DFT results

Formula  Space group  Theory  Remark  Result  experimental value
C2H5NaO6P2Zn  P21/c  HSE06  -  theoretical minimum vertical gap between the valence and conduction bands 6.75 eV; theoretical Eg^SOC 6.58 eV  -
Am1 Cl1 F1  P4/nmm  r2SCAN  -  theoretical minimum vertical gap between the valence and conduction bands 1.32 eV; theoretical Eg^SOC 0.72 eV  -
Gd1 K1 O6 Ra1 W1  F-43m  HSE06  -  theoretical minimum vertical gap between the valence and conduction bands 3.87 eV; theoretical Eg^SOC 3.83 eV  -
Li3VSe4  P-43m  r²SCAN+rVV10  -  theoretical minimum vertical gap between the valence and conduction bands 1.95 eV  -
Na3DyTm2Te6  C2/m  HSE06  4f levels left out  theoretical minimum vertical gap between the valence and conduction bands 2.51 eV; theoretical Eg^SOC 1.50 eV; theoretical lowest direct bandgap including spin-orbit interaction 2.37 eV  -
CoAlIrO6  P-31c  HSE06  -  theoretical minimum vertical gap between the valence and conduction bands 1.17 eV  -
Ba1 Cr2 O6 Ru1  Pnma  r²SCAN+U  -  theoretical minimum vertical gap between the valence and conduction bands 0.39 eV  -
Cr1 Mn1 O6 Y2  P21/c  HSE06  -  theoretical minimum vertical gap between the valence and conduction bands 2.73 eV  -
Mo4 Nd2 O15  P-1  HSE06  4f levels left out  theoretical minimum vertical gap between the valence and conduction bands 3.89 eV  -
KIn2PuCl6  C2  r²SCAN+U  -  theoretical minimum vertical gap between the valence and conduction bands 2.04 eV; theoretical Eg^SOC 1.87 eV  -
orthorhombic lanthanum tantalate  -  HSE06  -  theoretical minimum vertical gap between the valence and conduction bands 5.02 eV; theoretical Eg^SOC 4.89 eV  -
Ba4LuSbO8  Cmmm  HSE06  -  theoretical minimum vertical gap between the valence and conduction bands 4.85 eV; theoretical Eg^SOC 4.60 eV; theoretical lowest direct bandgap including spin-orbit interaction 4.82 eV  -
S2 Sn1 Zn1  P63mc  r²SCANh  -  theoretical minimum vertical gap between the valence and conduction bands 1.99 eV; theoretical Eg^SOC 1.49 eV; crystal density 4.44 g/cm3; formation energy with respect to competing phases 111 meV per atom  -
B1 barium oxide  -  HSE06  -  theoretical minimum vertical gap between the valence and conduction bands 3.27 eV; theoretical Eg^SOC 3.23 eV  smallest direct gap 3.98 eV (NaCl type, single crystal, 2 K, direct gap at X point), band gap 4.0 eV (rocksalt)
Sc2SeS2  R-3m  HSE06+D3  -  theoretical minimum vertical gap between the valence and conduction bands 3.24 eV; crystal density 3.64 g/cm3; formation energy with respect to competing phases 82 meV per atom  -
BiOF  P21/c  HSE06  -  theoretical minimum vertical gap between the valence and conduction bands 4.45 eV; theoretical Eg^SOC 3.90 eV; theoretical lowest direct bandgap including spin-orbit interaction 3.96 eV  BiOF (P4/nmm): band gap 3.64 eV, optical gap 3.67 eV (from a Tauc plot for an indirect gap, at an unstated temperature, by diffuse reflectance, on a powder)